Ag2MgSnSe4 in I-42m by r2SCAN+rVV10 shifted to the HSE06 gap => refractive index for 589 nm light polarised normal to the c axis 2.76, RI at 589 nm (along c) 3.04
C6H10 in P-1 by r2SCAN+rVV10 => calculated E_gap 4.9 eV
pyrochlore Lu2V2O7 in Fd-3m, ferromagnetic order by PBEsol => DOS near E_F (about ±0.4 eV) 0.480 states/eV per atom, degree of spin polarisation around E_F 97.82 %, highest spin magnetic moment among all atomic sites 1.001 μB [measured: Lu2V2O7 (Fd-3m): ordered moment 0.95 μB (powder, for V, 5 K, SQUID saturation moment per V)]
Y3Cu4Zn2 in C2/m by r2SCAN => average Bader volume of Y 16.0 Å³, average Bader volume of Cu 20.2 Å³, average Bader volume of Zn 20.1 Å³
Co2MgSi in Immm by PBEsol => polycrystalline Poisson's ratio ν (Hill average) 0.269, polycrystalline P-wave velocity 7.081 km/s, transverse elastic wave velocity in the polycrystal 3.979 km/s, elastic-constant Debye temperature T_D 589.3 K
As4Te3 in R-3m by r2SCAN+rVV10 => plasmonic quality factor −ε_1/ε_2 at 633 nm 0.13, solar absorptance α_s (opaque) 28 %, luminous transmittance T_lum for a 10 nm thin film 6 %, hyperbolic window width 0.00 eV, mean imaginary dielectric constant ε₂ due to interband transitions at wavelengths of 800 to 2500 nm 59
CsCrSnS4 in Pm by r2SCAN+rVV10 => nearest-neighbour bond length d(Cr–S) 2.43 angstrom, nearest-neighbour bond length d(Sn–S) 2.52 angstrom, nearest-neighbour bond length d(Cs–S) 3.43 angstrom
Sr2Ag3Ga in Fmmm by r2SCAN => 4d-projected local density of states at the Fermi level per eV per strontium atom 0.69, 4d-projected local density of states at the Fermi level per eV per silver atom 0.060, 4s-projected local density of states at the Fermi level per eV per gallium atom 0.055, 4p-projected local density of states at the Fermi level per eV per gallium atom 1.78
Ca2ScBiO6 in Fm-3m by HSE06 => ΔH_f -2.4 eV atom⁻¹
LaYO4 in P1, under biaxial strain of +3% in the (010) plane by r2SCAN => lowest ω_opt(Γ) (< 0 if imaginary) 110.5 cm^-1, ε_∞ (isotropic average) 3.938, static refractive index n(0) averaged over directions 1.984
1T-TiSe2 in P-3m1, wavelength: 700, thickness: 10 by r2SCAN+D4 => lowest plasma energy ħω_p over all polarisations 0.53 eV, median-to-maximum ratio of the plasma frequencies along the three principal axes 1, 700 nm reflectivity 52 %, plasmonic quality factor −ε_1/ε_2 at 700 nm 0.11, perceptual lightness L* 66, CIELAB a* 15
CaMg2WN4 in Pmn2_1 by r2SCAN => phonon cut-off frequency ν_max 930 cm^-1, highest zone-center longitudinal optical phonon frequency 930 cm^-1, phonon band center 400 cm^-1, Debye temperature from the first moment of the phonon density of states 767 K, largest phonon DOS gap 132 cm^-1, E_ZPE 74.3 meV atom⁻¹
Rb4Lu3BiO8 in P63/mmc by r2SCAN+rVV10 => D_calc 7.51 g/cc, E_compound − E_competing phases 28 meV atom⁻¹, cohesive energy (E_coh) 5.23 eV atom⁻¹
MgMnF4 in C2/c, (001) surface, 3.6 Å film by vdW-DF2 => highest spin magnetic moment among all atomic sites 4.541 μB
CaCoSnO4 in Imma by r2SCAN+U => mean Bader charge on calcium atoms 1.58 e, mean Bader charge on cobalt atoms 1.38 e, mean Bader charge on tin atoms 2.51 e, mean Bader charge on oxygen atoms -1.37 e
tetradymite-type Hf2PTe2 in R-3m, gap: HSE06 by r2SCAN, with independent particles => layer thickness d (OD = 3, λ = 193 nm) 60 nm, film RI at 193 nm 2.02, imaginary part of the film's refractive index at 193 nm 1.77
CsZnRuF6 in Imma by r2SCAN => ΔH_f -2.4 eV atom⁻¹
TlAuS2 in P4/mbm by HSE06 => calculated direct band gap 1.10 eV, bandgap calculated with spin–orbit coupling (SOC) 0.30 eV, calculated min. direct gap (incl. SOC) 1.05 eV
Ta3Ga2N in P4132 by r2SCAN => bulk modulus 228 GPa
Bi6MnSe10 in R-3m, (0001) slab, terminated by Se over Bi, Se, Bi, Se, Se, Bi and Se, from the bulk band edges by HSE06 => surface ionization energy 5.8 eV
C6H14O2S2 in P-1 by r2SCAN+rVV10 => C 2p orbital occupancy per atom 3.2, occupied C 2p band center relative to the valence band maximum -5.11 eV, H 1s orbital occupancy per atom 0.7, occupied H 1s band center relative to the valence band maximum -5.52 eV, O 2p orbital occupancy per atom 4.8, occupied O 2p band center relative to the valence band maximum -2.90 eV
Ca2Au4ZnGe3 in P-4m2 by r2SCAN => absolute value of the nuclear quadrupole coupling constant of zinc 1.78 MHz, maximum zinc nuclear quadrupole resonance (NQR) frequency 0.535 MHz
Ho3Cu4Si4 in Immm by r2SCAN => elastic stiffness constant C44 77.8 GPa, elastic stiffness constant C55 84.5 GPa, elastic stiffness constant C66 104 GPa
Mn2Fe2Ni3 in R3m, P = 10 GPa by BEEF-vdW => magnetic moment per atom 0.5 μ_B/atom